1. Sr4NiCo3 (Pmm2): MACE-MPA-0 (machine-learned potential) volume 26.8 Å³ per atom
2. CoMgSiO4 (No. 62): r2SCAN+U and HSE06 electronic permittivity 3.07, ionic permittivity 4.52, refractive index 1.75, birefringence 0.016, reflectance below the gap 0.075, electronic polarisability 7.14 Å³ per formula unit
3. MnBaO2 (No. 63), lattice parameters set to BaCuO2 values: HSE06 density of states within about 0.2 eV of the Fermi level 0.141 states/eV per atom, spin polarisation near the Fermi level -17.88 %, largest spin moment on one atom 3.517 μB
4. C2H5BrN6PbS (P21/c): r2SCAN+rVV10 shifted to the HSE06 gap refractive index at long wavelengths 1.99, electronic permittivity 3.95, refractive index at 589 nm 2.06, birefringence at long wavelengths 0.087, birefringence at 589 nm 0.087, Abbe number 20
5. ScYO2 (No. 166): GGA-PBEsol volume 16.4 Å³ per atom
6. Sb2XeF14 (No. 2): r2SCAN+rVV10 nearest neighbours (Sb–F) 1.86 Å, nearest neighbours (Xe–F) 1.86 Å
7. RhLaAs (No. 109), -1.5% isotropic strain within the (001) plane: r²SCAN lowest optical phonon at the zone centre (negative if imaginary) 68.40 cm⁻¹
8. Cr4V3 (No. 148): MACE-MPA-0 (machine-learned potential) volume 12.4 Å³ per atom
9. La3PN5 (No. 140): r²SCAN log moment slope with log volume 0.83, hydrostatic bulk modulus 137 GPa
10. BeSiSb2 (I-42d): a fit to the RPA's screening (on r2SCAN's bands) inverse range of the screening 1.19 Å⁻¹
11. tavorite-type lithium nickel fluorosulfate: r2SCAN+U vibrational free energy (50 K) 85 meV/atom, vibrational free energy (100 K) 84 meV/atom, vibrational free energy (200 K) 76 meV/atom, vibrational free energy (298 K) 62 meV/atom, vibrational free energy (600 K) -15 meV/atom, vibrational free energy (1000 K) -169 meV/atom
12. NiAs-type PbPt(10-11) slab, top layer Pb, then Pt: r²SCAN work function 4.07 eV
13. Rh3NbTa2 (No. 123): r²SCAN permittivity at 633 nm (ε1) 7.1, permittivity at 633 nm (ε2) 31
14. TaSrAsO6 (No. 149), at T = 300 K: r²SCAN median free path (heat carriers) 24 nm, median speed (heat carriers) 2.6 km/s, median lifetime (heat carriers) 9.2 ps
15. InRhCa4 (No. 15): r²SCAN plasma frequency 2.34 eV, rms Fermi velocity 3.95 ×10⁵ m/s, resistivity times mean free path 37.7 ×10⁻¹⁶ Ω m², lowest plasma frequency 2.08 eV, highest plasma frequency 2.58 eV, resistivity times mean free path along best axis 31.6 ×10⁻¹⁶ Ω m²
16. hexagonal WN (10-10)/monoclinic Ba3P14 (011) junction: r2SCAN+rVV10 shortest distance across 2.51 Å, interface dipole 0.90 eV
17. amorphous HfZrTiOx (Hf:Zr:Ti = 55:26:19): r2SCAN+rVV10 (remark: a learned potential made the glass) harmonic heat capacity (500 K) 0.409 J/(g K), harmonic heat capacity (600 K) 0.423 J/(g K)
18. ZrCuSiAs-type ZnLaAsO (No. 129): r²SCAN (remark: without LO-TO splitting) highest zone-center phonon frequency 428 cm⁻¹
19. InSc2CSn (P4/mmm): HSE06 calculated band gap 0.00 eV
20. In3Li2Ge3(100) slab (No. 44): GGA-PBEsol surface energy 0.70 J/m²
21. amorphous CaMgSi2O6, Cr on Mg's site, mean over sites: HSE06 (remark: this method missed its lab check; a learned potential made the glass; HSE06 spreads holes too much in silica; only 1 of 6 sites gave a value) vertical level above valence band (charge 0 to -1) 6.27 eV, vertical level below conduction band (charge 0 to -1) -0.61 eV
22. ZnTi2N (No. 63): PBEsol+DMFT largest lasting moment of a d shell in the paramagnet 0.152 μB, largest instantaneous moment of a d shell 1.640 μB, mass enhancement of the quasiparticles 1.204
23. anatase (titanium(IV) oxide): r²SCAN (remark: without LO-TO splitting) highest zone-center phonon frequency 631 cm⁻¹ [experiment: highest zone-centre phonon 639 cm⁻¹ (anatase, powder, Raman)]
24. PtNi2S6 (No. 12): r2SCAN+rVV10 cohesive energy with spin-orbit coupling 4.09 eV/atom